formula, space group, functional, result, measured
orthorhombic AgBa2Sb, Amm2, r2SCAN+rVV10, electronic density of states N(EF) with SO coupling 0.08 per eV per atom, -
Be4TeO3, P-43m, PBEsol, density of states N(E) averaged over approximately EF ± 0.4 eV 0.199 states/eV per atom; modulus of rigidity (Hill average) 50.62 GPa; Young's modulus E in the Hill approximation 134.4 GPa; isotropic Poisson ratio (VRH) 0.327; vL (polycrystal) 6.789 km s⁻¹; polycrystalline transverse sound velocity 3.441 km s⁻¹, -
tetragonal GeS, P4/nmm, r2SCAN+rVV10 shifted to the HSE06 gap, static refractive index n(0) 4.58; clamped-ion dielectric permittivity ε(∞) 21.0; refractive index n (λ = 589 nm) 5.82; static electronic birefringence 1.334; birefringence at a wavelength of 589 nm 1.836; photon energy hν at the 1 per micron onset of direct absorption 1.18 eV, "GeS (Pnma): refractive index 3.48 (at 589 nm), electronic permittivity 14.8 (along c)"
tetragonal CoTlLi2O4, I-42m, r2SCAN+U, saturation magnetization 0.50 T, -